DFT results

(100)-oriented orthorhombic WMo2Ge6 surface (No. 69), 7.0 Å thick film by PBEsol+DMFT => Sommerfeld coefficient γ 17.028 mJ/(mol K²)
monoclinic Sc3Ga4Al2 (No. 12) by DFT-r2SCAN => distance to the convex hull 10 meV atom⁻¹, crystal binding energy relative to isolated atoms 4.00 eV per atom, total DOS at the Fermi energy 0.35 per eV per atom, band-structure Sommerfeld coefficient γ_band 7.47 mJ/(mol K²), density 4.88 g/cm3
CaZnP (C2/m) by DFT-r2SCAN => vibrational contribution to the entropy at 50 K 7.2 J/(mol K), vibrational contribution to the entropy at 100 K 27.6 J/(mol K), vibrational contribution to the entropy at 200 K 65.4 J/(mol K), vibrational contribution to the entropy at 298 K 92.4 J/(mol K), vibrational contribution to the entropy at 600 K 142.5 J/(mol K), vibrational contribution to the entropy at 1000 K 180.3 J/(mol K)
tetragonal Ni2B (No. 140) by r²SCAN, harmonic, at constant volume => molar heat capacity at constant volume at 298 K (harmonic, r²SCAN) 61.5 J/(mol K); vs experiment: heat capacity 63.6 J/(mol K) (298 K)
hexagonal Hf4GaC2Sb (No. 187) by DFT-r2SCAN => distance to the convex hull 47 meV atom⁻¹, crystal binding energy relative to isolated atoms 6.58 eV per atom, total DOS at the Fermi energy 0.34 per eV per atom, band-structure Sommerfeld coefficient γ_band 6.48 mJ/(mol K²), density 11.52 g/cm3, ΔHf (incl. SOC) -0.826 eV per atom
hexagonal Mg5Pd3Zn (No. 193) by DFT-r2SCAN => distance to the convex hull 76 meV atom⁻¹, crystal binding energy relative to isolated atoms 2.95 eV per atom, total DOS at the Fermi energy 0.38 per eV per atom, band-structure Sommerfeld coefficient γ_band 8.01 mJ/(mol K²), density 5.56 g/cm3
orthorhombic Y4Co3Ga (No. 25) by PBEsol+DMFT => Sommerfeld coefficient γ 33.496 mJ/(mol K²)
cubic In (No. 229) by DFT-r2SCAN => crystal binding energy relative to isolated atoms 2.37 eV per atom, total DOS at the Fermi energy 0.45 per eV per atom, band-structure Sommerfeld coefficient γ_band 1.06 mJ/(mol K²), density 7.16 g/cm3; vs experiment: In (I4/mmm): Sommerfeld coefficient 1.672 mJ/(mol K²); In (face-centred tetragonal, I4/mmm): density 7.31 g/cm³ (293 K); In (tetragonal, I4/mmm): cohesive energy 2.52 eV per atom
Ti5Fe4Sb4 (R3m) by DFT-r2SCAN => distance to the convex hull 102 meV atom⁻¹, crystal binding energy relative to isolated atoms 4.32 eV per atom, total DOS at the Fermi energy 0.39 per eV per atom, band-structure Sommerfeld coefficient γ_band 12.1 mJ/(mol K²), density 7.18 g/cm3, ΔHf (incl. SOC) -0.295 eV per atom
orthorhombic Ba2Mg3In5 (No. 72) by DFT-r2SCAN => distance to the convex hull 35 meV atom⁻¹, crystal binding energy relative to isolated atoms 2.55 eV per atom, total DOS at the Fermi energy 0.37 per eV per atom, band-structure Sommerfeld coefficient γ_band 8.7 mJ/(mol K²), density 5.16 g/cm3
monoclinic Ca2MgRuO6 (No. 14) by DFT-r2SCAN => distance to the convex hull 0.0 meV atom⁻¹, crystal binding energy relative to isolated atoms 5.30 eV per atom, total DOS at the Fermi energy 0.41 per eV per atom, band-structure Sommerfeld coefficient γ_band 9.7 mJ/(mol K²), density 4.42 g/cm3
hexagonal NbCu2 (No. 191) by PBEsol+DMFT => Sommerfeld coefficient γ 2.265 mJ/(mol K²)
hexagonal Zr5Sb3As (No. 193) by DFT-r2SCAN => distance to the convex hull 23 meV atom⁻¹, crystal binding energy relative to isolated atoms 5.27 eV per atom, total DOS at the Fermi energy 0.64 per eV per atom, band-structure Sommerfeld coefficient γ_band 13.59 mJ/(mol K²), density 7.76 g/cm3, ΔHf (incl. SOC) -0.941 eV per atom
orthorhombic Mn2SiO4 (No. 62) by r²SCAN+U => constant-volume heat capacity (Cv, 50 K) 17.5 J/(mol K), constant-volume heat capacity (Cv, 100 K) 53.2 J/(mol K), constant-volume heat capacity (Cv, 200 K) 100.8 J/(mol K), constant-volume heat capacity (Cv, 298 K) 126.7 J/(mol K), constant-volume heat capacity (Cv, 600 K) 158.2 J/(mol K), constant-volume heat capacity (Cv, 1000 K) 168.0 J/(mol K); vs experiment: heat capacity 129.9 J/(mol K) (298.15 K, evaluated table of thermochemical data)
rhombohedral Ba2AlTe3O12 (No. 166) by DFT-r2SCAN => distance to the convex hull 111 meV atom⁻¹, crystal binding energy relative to isolated atoms 4.58 eV per atom, total DOS at the Fermi energy 0.12 per eV per atom, band-structure Sommerfeld coefficient γ_band 5.0 mJ/(mol K²), density 5.60 g/cm3, ΔHf (incl. SOC) -1.866 eV per atom
amorphous GeTeSe8 by r²SCAN+rVV10 (remark: a learned potential made the glass) => vibrational entropy at room temperature 5.29 k_B per atom, phonon zero-point energy 24.7 meV atom⁻¹